First-principles data

## KTlBi2S4 (P2/m)
HSE06 results
calculated band gap: 1.06 eV

## TlBr (Fm-3m), on the lattice of TlCl
r²SCAN+SOC results
calculated band gap: 1.61 eV
measured: unstrained TlBr (cubic, Pm-3m): band gap = 2.64 eV (4.2 K)

## LiTiP2S6 (P312)
r²SCAN+rVV10 results
net magnetization: 0.00 μB per atom

## NaCl-type LaTe, biaxial ε∥ = -4.5%, (111) plane
r2SCAN results
remark: doubtful
room-temperature resistivity: 23.4 uOhm cm
measured: unstrained LaTe (NaCl type, Fm-3m): resistivity = 50 μΩ cm

## Ge grown at 700 °C and doped with Ga to 10^18.5 cm⁻³
VASP (PBEsol) results
remark: in holes, at the solubility limit
log₁₀ of the upper limit on doping in cm⁻³: 20.83

## KLaGeS4 (P21)
PBE results
calculated Eg^dir: 2.43 eV
measured: band gap = 3.34 eV

## ZrNb3C4 (Pm-3m)
PET-OMAD-S (machine-learned potential) results
formation energy: -0.72 eV atom⁻¹

## Rb2PdBr4 (P4/mmm)
r²SCAN+rVV10 results
density ρ: 3.94 g/cm³
ΔE vs. competing phases: -3 meV/atom
E_coh: 3.05 eV atom⁻¹

## La4Al (I4/m)
r2SCAN results
formation energy: -0.16 eV atom⁻¹

## ScBe2 (P6/mmm)
r2SCAN results
net magnetization: 0.00 μB per atom

## AuSn3 (Pm-3m), at the lattice parameters of AuCu3
PBE results
electronic DOS in a window of about ±0.2 eV centered on the Fermi energy: 0.304 states/eV per atom
average Fermi velocity: 12.44 10⁵ m/s

## TiNb2N3 (P-6m2)
PBE results
lowest optical-branch frequency at the BZ center (negative for an imaginary mode): 162.1 cm-1

## rock-salt LaP(110), film 12.7 angstroms in thickness
LDA+SOC results
remark: doubtful: it includes the strain energy of another functional's geometry
surface energy per unit area: 1.36 J m⁻²

## Sr4CoO5 (R-3m)
r²SCAN+U results
formation energy: -2.62 eV atom⁻¹

## wurtzite AlN(10-10), film 8.1 angstroms in thickness
PBE0@PBE results
calculated band gap: 4.46 eV
measured: bulk AlN (2H wurtzite, P63mc): band gap = 6.3 eV (direct)

## TaS2 (R-3m), freestanding sheet, 2 ML
rev-vdW-DF2 results
cleavage energy: 0.54 J m⁻²